Simulation summary

PET-OMat-S (machine-learned potential) run on wurtzite BP finished: mean lattice thermal conductivity at 300 K = 358.3 W/(m K), lattice thermal conductivity across the c axis at 300 K = 378.6 W/(m K), lattice thermal conductivity along the c axis at 300 K = 317.7 W/(m K), mean lattice thermal conductivity at 300 K with a single isotope of each element = 389.7 W/(m K) [measured: BP (F-43m): thermal conductivity 540 W/(m K), thermal conductivity 490 W/(m K) (295 K, time-domain thermoreflectance); BP (zincblende, F-43m): thermal conductivity 460 W/(m K)]
r²SCAN run on V2MnFe [Fm-3m] finished: largest atomic moment = 2.89 μB, magnetisation = 0.22 T, size of the spin polarisation at Fermi level = 53 %
PBE run on EuAl2C2 [P-3m1] finished: largest atomic moment = 6.58 μB, magnetisation = 1.18 T, size of the spin polarisation at Fermi level = 83 %, lead of parallel spins over the best other order = 9 meV per magnetic atom
r2SCAN+rVV10 run on Pb2CrOsO6 [R-3] finished: density = 10.40 g/cm³, energy above competing phases = 32 meV/atom, cohesive energy = 5.12 eV/atom
PBE+D3(BJ) run on Bi4SSeTe4 [C2/m], sheet, 2 layers finished: cleavage energy = 0.4 J/m2
LDA against the same mixture run on HfMoO4(TeO3) [P3m1], compare: mixture finished: energy in LDA above the mixture of its competing phases = 105 meV per atom
r2SCAN+U run on NaFe2O3 [C2/m] finished: density = 4.77 g/cm³, energy above competing phases = 16 meV/atom
PBE run on YRuIrGa2 [P4/nmm], nonmagnetic calculation finished: volume = 18 Å³/atom
LDA run on Nb2MoRu [P4/mmm] finished: formation energy = -0.2 eV/atom
r²SCAN run on TlInI2 [Amm2] finished: electronic permittivity by r2SCAN = 7.52
PBEsol run on Li3CaHg2 [P6/mmm], wavelength: 555, thickness: 10 finished: least plasma energy over polarisations = 4.85 eV, ratio of the second-greatest to the greatest of the three principal plasma energies = 0.87, width of the clear window above the lowest plasmon = 0.00 eV, reflectance at 555 nm = 76 %, plasmonic quality −ε1/ε2 at 555 nm = 1.73, lightness L* = 90
PBEsol run on HfZrN2 [P-6m2], (11-20) face, 9.4 Å thin film finished: mean distance to the nearest neighbour = 2.169 Å, distance between the film's outermost nuclei = 7.857 Å, shortest distance between two atoms = 2.067 Å